How well do first-principles methods describe 1T-VSe2?

### Bulk modulus
| source | value | notes |
|---|---|---|
| GGA-PBEsol | 37.2 GPa | calculated |
| PBE0 | 15.3 GPa | calculated |
| optB88-vdW, Reuss's bound, as under hydrostatic pressure | 33.4 GPa | calculated |
| optB88-vdW | 37.6 GPa | calculated |
| rVV10 | 37.1 GPa | calculated |
| DFT-LDA | 53.1 GPa | calculated |
| vdW-DF2 | 31.3 GPa | calculated |
| revTPSS | 28.1 GPa | calculated |
| PBEsol, Reuss's bound, as under hydrostatic pressure | 26.1 GPa | calculated |
| PBE+D3, Reuss's bound, as under hydrostatic pressure | 40.2 GPa | calculated |
| revTPSS, Reuss's bound, as under hydrostatic pressure | 19.4 GPa | calculated |
| PBE0, Reuss's bound, as under hydrostatic pressure | 2.46 GPa | calculated |
| vdW-DF2, Reuss's bound, as under hydrostatic pressure | 26.3 GPa | calculated |
| HSE06+D3 | 51.7 GPa | calculated |
| measured | 46.5 GPa | 1T trigonal, 300 K, high-pressure powder x-ray diffraction |

### Lattice constant a
| source | value | notes |
|---|---|---|
| HSE | 3.434 Å | calculated |
| rVV10 | 3.416 Å | calculated |
| GGA-PBE | 3.341 Å | calculated |
| revTPSS | 3.313 Å | calculated |
| HSEsol | 3.385 Å | calculated |
| r²SCAN-L | 3.427 Å | calculated |
| SCAN | 3.405 Å | calculated |
| r²SCAN | 3.421 Å | calculated |
| OFR2 | 3.338 Å | calculated |
| GGA-PBEsol | 3.277 Å | calculated |
| PBE0 | 3.433 Å | calculated |
| vdW-DF3-opt2 | 3.328 Å | calculated |
| DFT-LDA | 3.253 Å | calculated |
| rev-vdW-DF2 | 3.335 Å | calculated |
| measured | 3.348 Å | CdI2 type |
| measured | 3.355 Å | 1T trigonal, powder x-ray diffraction |
| measured | 3.361 Å | X-ray diffraction |
| measured | 3.36 Å | CdI2 type (C6) |